DFT results

orthorhombic YLuFe2In4 [#38]; DFT-HSE06; energy of formation: -0.24 eV per atom
tetragonal BaMgAu2Zn [#119]; MACE-MPA-0 (machine-learned potential); volume: 24.6 Å³ per atom
tetragonal Mg5Pt4Zn4 [#87]; DFT-r2SCAN; states at Fermi level with spin-orbit coupling: 0.26 per eV per atom; cohesive energy with spin-orbit coupling: 3.30 eV/atom
orthorhombic Cu2SnSeTe2 [#36]; optB88-vdW; density of states within about 0.4 eV of the Fermi level: 0.330 states/eV per atom
orthorhombic VCoB [#63]; DFT-r2SCAN; absorption of a small sphere in water (400 to 700 nm): 11 μm²/μm³; absorption of a small sphere in water (700 to 1350 nm): 5.1 μm²/μm³
In4Te2SeS [R3m], Bi substituting for Te (site 1 of 2), 1 in 8; optPBE-vdW (remark: doubtful); net spin moment of the cell: 0.482 μB; largest spin moment on one atom: 0.130 μB
tetragonal BeCd3Te4 (100) surface [#121], 15.7 Å thick film; HSEsol; calculated smallest direct gap: 1.383 eV
delafossite CuNbN2; DFT-HSE06; calculated least direct gap: 1.47 eV; calculated band gap with spin-orbit coupling: 1.12 eV [observed: optical gap = 1.3 eV (optical absorption onset)]
cubic Cu2As [#225]; DFT-PBEsol; elastic constant C44: 35.99 GPa; Poisson's ratio (Hill average): 0.394; longitudinal speed of sound in a polycrystal: 4.460 km/s; transverse speed of sound in a polycrystal: 1.862 km/s; elastic Debye temperature: 255.0 K
Si0.75Ge0.25/Si(110) heterojunction with C on an interfacial Ge or Si site, 1.19 × 10¹⁴ atoms per square centimeter; DFT-HSE06 (remark: the alloy is an ordered stand-in); energy relative to the main interface site (in place of Si, in the interior of Si): 0.07 eV; energy relative to the main interface site (in place of Si, in the second atomic layer of Si): 0.01 eV; energy relative to the main interface site (in place of Si, in the first atomic layer of Si): 0.00 eV; energy relative to the main interface site (in place of Ge, in the interior of Si0.75Ge0.25): 0.03 eV
interface of Zn0.5625Cd0.4375Te with Zn0.0625Mg0.9375Te (substrate: Zn0.1875Cd0.8125Te(001)); HSE06 + spin-orbit coupling; electron barrier from the first layer into the second: 0.699 eV; hole barrier from the first layer into the second: 0.758 eV; calculated first layer's gap: 1.43 eV; calculated second layer's gap: 2.88 eV
tetragonal Hf3SiO8 [#121], Al at the Hf position, 4d site at (0, 0.5, 0.25); DFT-HSE06 (remark: further charges may be stable); transition level above valence band (+1/-1): 0.67 eV; transition level below conduction band (+1/-1): 5.65 eV
monoclinic KLiN2H4S2O6 [#4]; DFT-r2SCAN; bulk modulus: 25 GPa
tetragonal HfZnNi [#107]; PET-OMat-S (machine-learned potential) (remark: without LO-TO splitting); top optical phonon: 213 cm⁻¹
gamma′-trinickel aluminide [#221]; r²SCAN0; lattice constant a: 3.522 Å [observed: a = 3.568 Å]
Cs3Pr2HoSe6 [C2/m]; r²SCAN+rVV10; electrons per atom (filled shells, Cs 5p): 6.0; band centre from the valence band top (filled shells, Cs 5p): -8.14 eV; electrons per atom (filled shells, Pr 5d): 1.8; electrons per atom (filled shells, Ho 5d): 1.8; electrons per atom (filled shells, Se 4p): 4.9; band centre from the valence band top (filled shells, Se 4p): -1.34 eV
monoclinic Cr2P3O10 [#11]; r²SCAN+U; states at the Fermi level per eV per atom of its element (Cr 3d): 0.97; states at the Fermi level per eV per atom of its element (P 3p): 0.014; states at the Fermi level per eV per atom of its element (O 2p): 0.045
tetragonal SrLa2 (110) surface [#139], 10.6 Å thick film; DFT-PBEsol; calculated band gap: 0.00 eV
monoclinic Tl3GaCr2Te6 [#12]; r²SCAN+rVV10; calculated band gap: 0.00 eV
hexagonal Y6RhAl2 [#189]; DFT-r2SCAN; interband ε2 (3 eV): 10; interband ε2 (5 eV): 6.5
CaLa2N [R-3m]; r²SCAN+rVV10; unscreened plasma energy of free electrons: 1.59 eV; least unscreened plasma energy over polarisations: 1.13 eV; lowest plasmon: 10.96 eV; plasmonic quality −ε1/ε2 at 633 nm: 0.68; sunlight absorbed by an opaque piece: 49 %; daylight through a 10 nm film: 60 %
tetragonal AgBiF4 [#123], n-type carriers; HSE06 + spin-orbit coupling; Seebeck coefficient at 600 K (doping 1e+18 per cm³): -515 μV/K; Seebeck coefficient at 600 K (doping 1e+19 per cm³): -319 μV/K; Seebeck coefficient at 600 K (doping 1e+20 per cm³): -140 μV/K
CaFeO3 [P21/c], (10-1) surface, ending in 2 O over O; DFT-r2SCAN; tensile surface stress averaged over directions: 1.8 N/m
Ba3Fe2InO9 [P-3m1]; DFT-HSE06; sizes of the largest moments within atomic spheres (Fe): 3.37 μB
tetragonal YMg2Pt9 [#123]; DFT-r2SCAN; mean Bader basin volume (Y): 11.9 Å³; mean Bader basin volume (Mg): 5.0 Å³; mean Bader basin volume (Pt): 18.7 Å³
BaLa2O4 [Fd-3m], (100) surface; DFT-r2SCAN; surface energy: 0.84 J/m²
monoclinic Rb2Ge2Se5 [#15]; r²SCAN+rVV10; hole mass (at 8° from the normal to the bc plane): 1.6 m_e; hole mass (along b): 1.8 m_e; hole mass (at 8° from c): 4.7 m_e
LaPd2Al3 [P6/mmm]; DFT-r2SCAN; bulk modulus: 113 GPa
tetragonal InSn2 [#139]; DFT-r2SCAN; plasma frequency: 9.62 eV; rms Fermi velocity: 14.3 ×10⁵ m/s; resistivity times mean free path: 7.89 ×10⁻¹⁶ Ω m²; lowest plasma frequency: 9.33 eV; highest plasma frequency: 9.75 eV; resistivity times mean free path along best axis: 7.60 ×10⁻¹⁶ Ω m²
trigonal dizirconium carbide [#164]; HSEsol; calculated band gap: 0.00 eV
orthorhombic yttrium disulfide [#62]; DFT-HSE06; calculated least direct gap: 2.07 eV; calculated band gap with spin-orbit coupling: 1.00 eV
monoclinic NaAg2SeCl8 [#10]; r²SCAN+rVV10; energy above hull: 64 meV/atom; cohesive energy: 2.50 eV/atom; density: 3.45 g/cm³